1. ZrMoP (zirconium molybdenum phosphide) in P-62m, #189: a learned potential, quasi-harmonic to first order, on a structure that the potential relaxed and DFT didn't mean linear thermal expansion at 300 K by a learned potential 6.6 10⁻⁶/K, mean linear thermal expansion from 300 to 1000 K by a learned potential 7.2 10⁻⁶/K, mean Grüneisen parameter at 300 K by a learned potential 1.77, thermal pressure coefficient at 300 K by a learned potential 4.11 MPa/K, thermal expansion along a at 300 K by a learned potential 5.3 10⁻⁶/K, thermal expansion along b at 300 K by a learned potential 5.3 10⁻⁶/K
2. CsPbAsO4 in Pnma, #62, compare: structure: PBEsol against the same structure energy in PBEsol above the lower structure in its try's report 14 meV per atom
3. Rb2NiF6 (rubidium nickel fluoride) in Fm-3m, #225: PET-OMAD-S (machine-learned potential) volume 17 Å³ per atom [observed: volume 16.83 Å³/atom (diffraction)]
4. HfO2: monoclinic HfO2 with 1 N and 1 O added, in charge state −1, structure 4303bb: PBEsol energy from the start -0.45 eV
5. Ir2GeSi in P21/m, #11: DFT-PBEsol net magnetic moment 0.0 μB per atom
6. K3Sc2V3O12 in C2/c: DFT (r2SCAN) electronic permittivity 3.45, lowest optical vibration 60 cm⁻¹, highest vibration at Γ, with the longitudinal shift 984 cm⁻¹, width of negative permittivity between 770 and 1250 cm⁻¹ 66 cm⁻¹
7. Li2TaF7 (lithium tantalum fluoride) in R3m, #160: DFT (r2SCAN) formation energy -3.4 eV per atom
8. CuNiF4 in P21/c: DFT (r2SCAN) net magnetic moment 0.0 μB per atom
9. SnWO4 (tin tungsten oxide) in I41md, #109: DFT-PBEsol (remark: doubtful) density 8.174 g/cm³, mean distance to the nearest neighbour 1.990 Å, lattice constant a 6.730 Å, lattice constant c 6.577 Å, mean distance from Sn to its 6 nearest neighbours 2.189 Å, mean distance from W to its 6 nearest neighbours 1.989 Å
10. BaSrB4C4 in I422, #97: DFT (r2SCAN) density 4.15 g/cm³, cohesive energy 6.23 eV/atom
11. K3Na2Se4I in P63/mmc, #194: hybrid DFT (HSE06) calculated band gap 1.9 eV
12. beta-LiAl in Fd-3m, #227, -1% biaxial strain in the (001) plane: DFT-PBE density of states within about 0.2 eV of the Fermi level 0.176 states/eV per atom, mean Fermi velocity 5.605 10⁵ m/s, Drude plasma energy (mean over directions) 2.983 eV, Drude plasma energy (in the basal plane) 2.873 eV, Drude plasma energy (along c) 3.190 eV, resistivity times mean free path, ρλ (mean over directions) 33.83 10⁻¹⁶ Ω m²
13. Li4NF in C2/c, #15: DFT (r2SCAN) calculated least direct gap 2.58 eV
14. CoAuSi2 (cobalt gold silicide) in Pmn21, #31, (100) facet, 7.0 Å film: PET-OMat-S (machine-learned potential) surface energy 1.2 J/m²
15. LiRh2P (lithium rhodium phosphide) in Fm-3m, #225: DFT (r2SCAN) density 8.69 g/cm³, energy above competing phases 39 meV/atom, cohesive energy 4.66 eV/atom, states at Fermi level 0.33 per eV per atom
16. RbPbCl3 (rubidium lead chloride) in R3c, #161: hybrid DFT (HSE06) calculated least direct gap 3.71 eV
17. NaBaFeIrO6 in R3, #146: r²SCAN+U formation energy -1.7 eV per atom
18. NbTa2C3 (niobium tantalum carbide) in I4/mmm, #139, on the lattice of ZrTa2C3: DFT (r2SCAN) density of states within about 0.2 eV of the Fermi level 0.284 states/eV per atom, Drude plasma energy (mean over directions) 6.849 eV, Drude plasma energy (in the basal plane) 7.841 eV, Drude plasma energy (along c) 4.213 eV, resistivity times mean free path, ρλ (mean over directions) 9.136 10⁻¹⁶ Ω m², resistivity times mean free path, ρλ (in the basal plane) 7.073 10⁻¹⁶ Ω m²
19. RbTaF6 in P42/mcm: hybrid DFT (HSE06) calculated band gap 8.7 eV
20. GeSi6C7 in R3m: PET-OMAD-S (machine-learned potential) elastic constant C44 144.2 GPa, Poisson's ratio (Hill average) 0.180, Vickers hardness (empirical estimate) 25.59 GPa, longitudinal speed of sound in a polycrystal 10.90 km/s, transverse speed of sound in a polycrystal 6.813 km/s, elastic Debye temperature 1018 K
21. CaNb2O6 in P-3: DFT (r2SCAN) density 4.46 g/cm³, cohesive energy 6.65 eV/atom [observed: CaNb2O6 (fersmite, Pbcn): density 4.79 g/cm³ (natural mineral, about 6 wt% rare-earth oxides and 2 wt% TiO2)]
22. Ge3Sn in P3m1, #156, Al incorporated on the Ge sublattice (next to 1 Ge and 3 Sn), 1 in 27: DFT-PBEsol substitution energy 0.4 eV
23. Ag2TaNbO6 (silver tantalum niobium oxide) in P21, #4: hybrid DFT (HSE06) calculated least direct gap 3.35 eV, calculated band gap with spin-orbit coupling 3.25 eV
24. hexagonal diamond Si in P63/mmc, #194: DFT-PBEsol elastic Debye temperature 618.8 K [observed: Si (diamond, Fd-3m): Debye temperature 645 K (300 K)]
25. Li2ZrPtSb2 (lithium zirconium platinum antimonide) in P-4m2, #115: r²SCAN+rVV10 net magnetic moment 0.0 μB per atom
26. ilmenite-type LiNbO3: DFT-PBE (remark: doubtful: it includes the strain energy of another functional's geometry) formation energy -2.5 eV per atom [observed: LiNbO3 (R3c): formation enthalpy -1338 kJ/mol]
27. intermetallic YRh4Cd in F-43m, #216: DFT (r2SCAN) density 10.04 g/cm³, energy above competing phases -7 meV/atom, cohesive energy 4.95 eV/atom, states at Fermi level 0.76 per eV per atom
28. LaBi2S4Br in C2/m, #12: r²SCAN+rVV10 (remark: without LO-TO splitting) highest zone-center phonon frequency 297 cm⁻¹
29. AlB2-type ZrB2 in P6/mmm, -0.8% biaxial strain in the (11-20) plane: DFT-PBEsol density of states within about 0.2 eV of the Fermi level 0.102 states/eV per atom, Drude plasma energy (mean over directions) 4.444 eV, resistivity times mean free path, ρλ (mean over directions) 23.17 10⁻¹⁶ Ω m², energy relative to the unstrained cell 2.513 meV/atom, mean in-plane stress, positive in tension -5.100 GPa
30. LiMnO(SO4) in P-1, #2: r²SCAN+U density 3.35 g/cm³, energy above competing phases 61 meV/atom
31. LaLuO3 (lanthanum lutetium oxide) in P-6m2, #187: DFT (LDA) calculated smallest direct gap 1.877 eV [observed: LaLuO3 (perovskite, Pnma): optical gap 5.6 eV]
32. NiSnWO6 in P312: r²SCAN+U largest atomic moment 1.75 μB, magnetisation 0.00 T, lead of parallel spins over the best other order -2 meV per magnetic atom